Computed values

According to r2SCAN, LaNiAl9 [P6_3/mmc] has a La 5d electron count per atom (filled states) of 2.2, a normalized first moment of the occupied La 5d projected density of states about EF of -2.63 eV, a La 4f electron count per atom (filled states) of 0.2, a normalized first moment of the occupied La 4f projected density of states about EF of -1.29 eV, a Ni 3d electron count per atom (filled states) of 8.9 and a normalized first moment of the occupied Ni 3d projected density of states about EF of -3.06 eV.

According to PBEsol, Cd4SnS4Te [R3m] has an enthalpy of formation of -0.47 eV per atom.

At the r²SCAN+rVV10 level, Y6SiTe3S2 [C2/m] shows a bulk elastic modulus of 76 GPa.

At the r²SCAN+rVV10 level, SbAs3 [R3m] shows an unscreened plasma frequency of 2.31 eV, a r.m.s. Fermi speed of 7.37 ×10⁵ m/s, a ρλ of 70.7 ×10⁻¹⁶ Ω m², a smallest principal plasma frequency of 2.27 eV, a max. plasma freq. of 2.40 eV and a ρλ along the most favorable axis of 63.2 ×10⁻¹⁶ Ω m².

At the r²SCAN+U level, PuNbO6 [R-3] shows a modulus of the oxygen nuclear quadrupole coupling e²Qq/h of 3.41 MHz and a max. NQR freq. (O) of 1.02 MHz.

According to r2SCAN, SrFeZr2N4 [Cmcm] has a d(log moment)/d(log volume) of 0.60 and a bulk modulus under hydrostatic loading of 171 GPa.

According to r²SCAN+rVV10 shifted to the HSE06 gap, C15H14O2 [P-1] has an optical absorption edge at 1 μm⁻¹ (direct transitions only) of 3.30 eV, a computed energy difference ΔE (absorption onset minus band gap) of 0.03 eV, an optical absorption edge at 10 μm⁻¹ (direct transitions only) of 3.43 eV, a direct-transition absorption coefficient α(589 nm) of 0.00 per μm and an ideal solar conversion efficiency of a 0.5 micron thick PV cell without phonon-assisted absorption of 2.1 %.

According to HSE06, Sc2GeSe4 [P1] (P1 configuration, 61% heteroatomic pairs) has a D_calc of 4.677 g/cm³, a mean nearest-neighbour distance of 2.651 Å, a lattice parameter a of 7.397 Å, a length of lattice vector b of 7.584 Å and a lattice parameter c of 7.822 Å.

At the r2SCAN level, BaSrHfZrO6 [P2_1] shows an electron effective mass along the b axis of 0.44 m_e, an electron effective mass along [100] of 0.49 m_e and an electron effective mass along the c axis of 1.9 m_e.

At the r²SCAN+rVV10 level, Tl2LaHoS4 [P2/m] (remark: 4f levels left out) shows a formation energy relative to the convex hull of 20 meV per atom, a D_calc of 6.44 g/cm³ and a DFT+SOC formation energy of -1.691 eV per atom.

At the PBEsol+U level, KNaMnCl6 [C2] (spins parallel) shows a total magnetic moment per atom of 0.33 μB/atom.

At the r2SCAN level, La2IrPdGe4 [Amm2] shows a reflectance at 450 nm of 42 %, a reflectance at 550 nm of 45 %, a reflectance at 633 nm of 48 % and a reflectance at 650 nm of 49 %.

At the r2SCAN level, SrAu2Ge2 [I4/mmm] shows an interband ε2 at 3 eV of 16 and an interband ε2 at 5 eV of 6.1.

Experiment gives ZnFe2O4 (Fd-3m) a volume of 10.74 Å³/atom (diffraction). According to r²SCAN+rVV10, spinel ZFO has a V/N of 10.6 Å³/atom.

At the r2SCAN level, scheelite-type barium molybdate(VI) shows a wavenumber of the most intense infrared band of 814 cm^-1, an infrared intensity IIR of the strongest IR-active phonon of 2200 km/mol, a total IR intensity of 3896 km/mol and an ωLO,max of 912 cm^-1.

At the r2SCAN level, L12 TiPd3 (biaxially strained by +0.75% in the (111) plane) shows a lowest zone-centre optic mode frequency (negative when imaginary) of 131.3 cm^-1.

At the r²SCAN+rVV10 level, C4H7NO5 [P2_12_12_1] shows an enthalpy of formation of -0.73 eV per atom.

According to r²SCAN+rVV10, CaGaBi2 [P4/mmm] has an average partial charge on calcium by Bader partitioning of 1.36 e, an average partial charge on gallium by Bader partitioning of -0.16 e and an average partial charge on bismuth by Bader partitioning of -0.60 e.

At the HSE06 level, CsPb(BF4)Br2 [P-4m2] shows a computed bandgap of 3.79 eV.

At the r2SCAN level, Ta4Cu [Fmmm] shows a lowest zone-centre optic mode frequency (negative when imaginary) of 46.30 cm^-1.

In experiments on MnPd2In (Fm-3m), the ordered moment is 4.3 μB (cubic, for Mn, 4.2 K). At the HSE06 level, Heusler MnPd2In shows a density of states N(E) averaged over approximately EF ± 0.2 eV of 0.332 states/eV per atom, a DOS spin polarization near EF of -13.04 % and a largest local magnetic moment (spin contribution) of 4.540 Bohr magnetons.

According to r²SCAN and r²SCAN+rVV10, CuAu-I InAlAs2 has a largest linear electro-optic coefficient of 2.06 pm/V, a largest product of the cubed refractive index and the Pockels coefficient of 63.0 pm/V and a maximum n³r/ε with ε along the applied field of 5.15 pm/V.

At the r²SCAN+U level, the (10-11) surface of huntite-type samarium iron borate (top layer O, then O and B, from the bulk band edges) (remark: 4f levels left out) shows an E_vac − E_VBM of 7.08 eV.

At the RPBE level, the (10-14) surface of CaMnO2 [R-3m] (remark: relaxed again into space group P2/c, with a volume 13% larger than its try's) shows an Ead of O using RPBE of 0.05 eV, a CO adsorption energy using the revised PBE functional of Hammer, Hansen and Nørskov of -0.44 eV and a RPBE-calculated ΔE_ads(O) − ΔE_ads(CO) of 0.49 eV.